V2O5 (C2/m) by r2SCAN+rVV10 => volume per atom 12.5 Å³/atom [measured: V2O5 (Pmmn): volume = 12.91 Å³/atom (diffraction)]
GaAl₂P₂As (I-4m2, No. 119) by BLYP+D3 => volume per atom 22.2 Å³/atom
Ba₂Be₂SnO₆ (R-3m, No. 166) by DFT-HSE06 => volume per atom 13.2 Å³/atom
α-B (R-3m), at 7.5 GPa by PBE+D3 => volume per atom 6.9 Å³/atom [measured: B (R-3m) at ambient pressure: volume = 7.32 Å³/atom (diffraction)]
LiZn4N3 (Cm) by DFT-r2SCAN => volume per atom 11.0 Å³/atom
Li2Fe3RuO8 (P63mc) by r2SCAN+U => volume per atom 10.2 Å³/atom
V₃PS₃ (P6₃/m, No. 176) by DFT-r2SCAN => volume per atom 17.5 Å³/atom
K2MgF4 (I4/mmm) by DFT-PBE => volume per atom 15.5 Å³/atom
SrFe2O4 (Pmna) by r2SCAN+U => volume per atom 14.2 Å³/atom [measured: SrFe2O4 (P21/c): volume = 14.32 Å³/atom (diffraction)]
Li₃Bi (lithium bismuthide) (P6₃/m, No. 176) by DFT-r2SCAN => volume per atom 27.2 Å³/atom
CsCl-type LuPd (Pm-3m, No. 221) by DFT-r2SCAN => volume per atom 19.9 Å³/atom [measured: volume = 20.04 Å³/atom (diffraction)]
Zr₅Al₃C (P6₃/mcm, No. 193) by DFT-r2SCAN => volume per atom 18.7 Å³/atom
MgZnTe2 (P-4m2), +1% biaxial strain in the (001) plane by DFT-PBEsol => volume per atom 30.9 Å³/atom
Li₂CdGe₃ (I-42d, No. 122) by DFT-r2SCAN => volume per atom 19.1 Å³/atom
hexagonal titanium diboride, at 5 GPa by PET-OMAD-S (machine-learned potential) => volume per atom 8.2 Å³/atom [measured: TiB2 (P6/mmm) at ambient pressure: volume = 8.59 Å³/atom (diffraction)]
LiBeB₂N₃ (C2, No. 5) by DFT-PBE => volume per atom 9.7 Å³/atom